First-principles data

r2SCAN meta-GGA predicts that Mn₃Co₂ in P4₁32, No. 213 has a modulus of elasticity in shear of 57 GPa and a Young's modulus E of 146 GPa.

r2SCAN meta-GGA gives Sc₄Ag₃Sn in P4/mmm, No. 123 a modulus of elasticity in shear of 34.6 GPa, a Young's modulus E of 91.6 GPa, a Poisson's ratio (μ) of 0.32, a theoretical density of 6.26 g/cm³, a bulk modulus under hydrostatic loading of 86.3 GPa and an elastic anisotropy (universal index) of 1.3.

r2SCAN meta-GGA gives LiGdP₄O₁₂ in C2/c, No. 15 a modulus of elasticity in shear of 36.9 GPa, a Young's modulus E of 91.8 GPa, a Poisson's ratio (μ) of 0.24, a theoretical density of 3.55 g/cm³, a bulk modulus under hydrostatic loading of 58.2 GPa and an elastic anisotropy (universal index) of 0.57.

r2SCAN+U gives orthorhombic ErVO₃ a modulus of elasticity in shear of 91 GPa.

r2SCAN meta-GGA predicts that Nb2RhSi2 in C2/m has a modulus of elasticity in shear of 105 GPa, a Young's modulus E of 270 GPa, a Poisson's ratio (μ) of 0.29, a theoretical density of 7.58 g/cm³, a bulk modulus under hydrostatic loading of 215 GPa and an elastic anisotropy (universal index) of 0.41.

r2SCAN meta-GGA predicts that ScZr5 in Amm2 has a modulus of elasticity in shear of 43.8 GPa, a Young's modulus E of 113 GPa, a Poisson's ratio (μ) of 0.28, a theoretical density of 5.88 g/cm³, a bulk modulus under hydrostatic loading of 87.3 GPa and an elastic anisotropy (universal index) of 0.09.

r2SCAN meta-GGA predicts that BaPdIn₂Sn in I4mm, No. 107 has a modulus of elasticity in shear of 24.8 GPa, a Young's modulus E of 65.1 GPa, a Poisson's ratio (μ) of 0.31, a theoretical density of 7.25 g/cm³, a bulk modulus under hydrostatic loading of 56.5 GPa and an elastic anisotropy (universal index) of 0.25.

r2SCAN meta-GGA gives L21 HoAu₂In a modulus of elasticity in shear of 24.3 GPa, a Young's modulus E of 67.8 GPa, a Poisson's ratio (μ) of 0.39, a theoretical density of 13.5 g/cm³, a bulk modulus under hydrostatic loading of 106 GPa and an elastic anisotropy (universal index) of 1.6.

r2SCAN meta-GGA gives ZrCoIrIn in F4̄3m, No. 216 a modulus of elasticity in shear of 74.3 GPa, a Young's modulus E of 195 GPa, a Poisson's ratio (μ) of 0.31, a theoretical density of 11.5 g/cm³, a bulk modulus under hydrostatic loading of 174 GPa and an elastic anisotropy (universal index) of 0.55.

r2SCAN meta-GGA gives MnFeGe in P6̄2m, No. 189 a modulus of elasticity in shear of 58 GPa.

r2SCAN+rVV10 gives C₇H₅BrN₂ in P2₁/c, No. 14 a modulus of elasticity in shear of 5.1 GPa, a Young's modulus E of 13.4 GPa, a Poisson's ratio (μ) of 0.30, a theoretical density of 2.01 g/cm³, a bulk modulus under hydrostatic loading of 11.1 GPa and an elastic anisotropy (universal index) of 5.6.

r2SCAN meta-GGA gives FeN in F4̄3m, No. 216 a modulus of elasticity in shear of 60.9 GPa, a Young's modulus E of 163 GPa, a Poisson's ratio (μ) of 0.34, a theoretical density of 5.30 g/cm³, a bulk modulus under hydrostatic loading of 168 GPa and an elastic anisotropy (universal index) of 0.47. Experiment gives FeN (P63/mmc) a bulk modulus of 185 GPa (single crystal, single-crystal synchrotron XRD in a diamond anvil cell).